Simulation summary

We ran PBE on rhombohedral Al₄C₃ in R3̄m, #166 (pressure: 5 GPa) and found that its directionally averaged hole effective mass (harmonic mean) is 0.740 mₑ.
We ran LDA on half-Heusler ZrNiSn in F-43m and found that its volume per atom is 18.1 Å³/atom. When it is measured, the volume is 19.04 Å³/atom (diffraction).
When D022 TiAl₃ in I4/mmm, #139 (uniaxial strain ε = +1.6% along [001]) is calculated with LDA (remark: without LO-TO splitting), the ω_max(Γ) is 360 cm⁻¹.
When Ti₅Ge₃ in P6₃/mcm, #193 is calculated with r2SCAN, the mass density is 5.92 g/cm^3, the atomization energy per atom is 5.13 eV/atom and the density of states at the Fermi level is 0.551 per eV per atom.